First-principles data

Q: What does r2SCAN give for triclinic Ca4Co3C5 (space group No. 2)?
A: The Néel temperature is 304 K, the magnetic transition temperature from mean-field theory (MFT) is 854 K, the Curie-Weiss temperature θ_CW is 206 K, the energy width of the spin-wave spectrum is 616 meV, the maximum spin wave speed c_max is 45 km s⁻¹ and the slowest magnon speed is 21 km s⁻¹.

Q: What does BEEF-vdW give for the (100) facet of orthorhombic La3Cu (space group No. 62) (film thickness 7.0 Å)?
A: The workfunction is 3.1 eV.

Q: What does r2SCAN+rVV10 give for K2NaCaBr5 (space group Cmc21)?
A: The zz component of the Na electric-field-gradient tensor in its principal axis system is -1.01 ×10²¹ V/m², the asymmetry parameter η of the Na EFG tensor is 0.82, the size of the Na NMR quadrupolar coupling C_Q is 2.54 MHz, the maximum sodium nuclear quadrupole resonance (NQR) frequency is 1.41 MHz, the zz component of the Ca electric-field-gradient tensor in its principal axis system is 1.18 ×10²¹ V/m² and the asymmetry parameter η of the Ca EFG tensor is 0.92.

Task: estimate the r2SCAN result for monoclinic Na3NpV2S6 (space group No. 12).
Answer: m_h at 7° to [100] 2.1 mₑ, m_h* (7° from c*) 3.5 mₑ and hole effective mass along b 44 mₑ

Q: What does PBEsol+DMFT at 600 K with U = 6.5 eV and a fixed double counting, paramagnetic give for Cu6NiAl7Te14 (space group P-4m2) (u: 6.5, double counting: fixed, bands: pbesol, kelvin: 600)?
A: The DMFT spectral gap in the paramagnetic state is 0.3 eV, the largest long-lived local moment along one axis in paramagnetic DMFT is 0.84 Bohr magnetons and the largest DMFT instantaneous local moment m_inst along the spin quantisation axis is 1.02 Bohr magnetons.

Q: What does r2SCAN give for tetragonal EuZnSbF (space group No. 129)?
A: The bulk modulus B_0 is 53 GPa.

Q: What does rVV10 give for monoclinic C6H18Si2Po (space group No. 15)?
A: The lowest q = 0 optical phonon frequency ν_opt (minus sign if imaginary) is 25.87 cm-1.

Q: What does r2SCAN give for rhombohedral GaAsO3 (space group No. 160)?
A: The ΔH_f is -1.6 eV atom⁻¹.

Q: What does HSEsol give for the (10-11) facet of rhombohedral Pd2Ni2Zn3 (space group No. 166) (film thickness 3.5 Å)?
A: The workfunction is 4.2 eV.

Task: estimate the r2SCAN with HSE06 band edges result for a P atom occupying a Si lattice site (PSi) in orthorhombic calcium magnesium silicide (space group No. 62) (at the defect's most favorable μ limit).
Answer: formation energy in the +1 charge state with the Fermi level at the valence band maximum 0.17 eV and formation energy in the 0 charge state with the Fermi level at the valence band maximum 0.45 eV

Q: What does PBEsol give for VFeCoAu (space group Pmmm) (remark: doubtful; without LO-TO splitting)?
A: The maximum zone-center phonon frequency (no LO-TO splitting) is 251 cm-1.

Q: What does r2SCAN give for orthorhombic Ca3LaPd2 (space group No. 26)?
A: The λ_dip (reflectance) is 410 nm and the R_min at the reflectivity dip is 36 %.

Q: What does r2SCAN give for 193Ir Mössbauer spectroscopy of orthorhombic Co3Ir (space group No. 65)?
A: The Ir Mössbauer isomer shift with respect to iridium metal is 0.88 mm/s.

Q: What does HSE06 give for an Al atom occupying a Co lattice site (AlCo) (site 2 of 4) in hexagonal Co3Cu (space group No. 187) (4.17% Al doping) (remark: doubtful: the cell isn't fully relaxed)?
A: The DOS within ~0.4 eV of E_F is 0.302 states/eV per atom, the spin polarization around the Fermi energy is -24.56 %, the total spin moment per cell is 45.81 Bohr magnetons and the maximum site-projected spin moment is 2.198 Bohr magnetons.

Task: estimate the r2SCAN+rVV10 result for cubic PdBi2 (space group No. 225).
Answer: mean atomic volume 26 Å^3/atom
As measured, PdBi2 (I4/mmm) has a volume of 24.46 Å³/atom (diffraction).

Q: What does r2SCAN give for monoclinic MgIn2Sn6 (space group No. 12)?
A: The mean atoms-in-molecules (AIM) basin volume for Mg is 8.5 Å³, the mean atoms-in-molecules (AIM) basin volume for In is 31.2 Å³ and the mean atoms-in-molecules (AIM) basin volume for Sn is 38.0 Å³.

Q: What does r2SCAN give for triclinic RbZnBP2O8 (space group No. 2)?
A: The band gap pressure coefficient is 103 meV/GPa, the theoretical dE_g/d ln V is -3.55 eV, the theoretical dE_g^dir/d ln V is -3.67 eV and the bulk modulus under hydrostatic loading is 34.7 GPa.

Q: What does r2SCAN give for SrCaN4 (space group C2)?
A: The vibrational free energy F_vib at T = 50 K is 68 meV/atom, the vibrational free energy F_vib at T = 100 K is 66 meV/atom, the vibrational free energy F_vib at T = 200 K is 55 meV/atom, the vibrational free energy F_vib at T = 298 K is 36 meV/atom, the vibrational free energy F_vib at T = 600 K is -61 meV/atom and the vibrational free energy F_vib at T = 1000 K is -244 meV/atom.

Q: What does r2SCAN+rVV10 give for orthorhombic BaAuScTe3 (space group No. 62)?
A: The m_e*[010] is 0.37 mₑ, the a-axis electron effective mass is 1.2 mₑ and the electron effective mass along c is 5.2 mₑ.

Task: estimate the r2SCAN result for orthorhombic GaAl3O6 (space group No. 33) (nonmagnetic calculation).
Answer: theoretical smallest direct gap 5.02 eV
In experiments on GaAl3O6 (alloy, R-3c), the band gap is 7.88 eV (film, XPS energy-loss onset).

Q: What does optB88-vdW give for CdAlSbSe (space group R3m) (-2% biaxial strain in the (0001) plane)?
A: The lowest q = 0 optical phonon frequency ν_opt (minus sign if imaginary) is 42.04 cm-1.

Task: estimate the LDA result for cubic Y3Tl (space group No. 221) ((111)-plane biaxial strain: -1.5%).
Answer: lowest q = 0 optical phonon frequency ν_opt (minus sign if imaginary) 86.73 cm-1

Q: What does r2SCAN with HSE06 band edges give for In2AsP (110) contacted by TiAl (remark: this method failed a lab check: a barrier's change between two contacts on one III–V crystal; this method failed a lab check: a barrier's change between two nitrides or other such compounds on Si or Ge)?
A: The electron injection barrier is -0.16 eV and the hole injection barrier is 0.91 eV.

Task: estimate the r2SCAN result for BaAg2Sn (space group R-3m).
Answer: density 6.849 g cm⁻³, average nearest-neighbor distance 2.976 Å, lattice parameter a 4.854 Å, c-axis length 16.82 Å and average distance from the Ag site to its 10 nearest neighbors 3.172 Å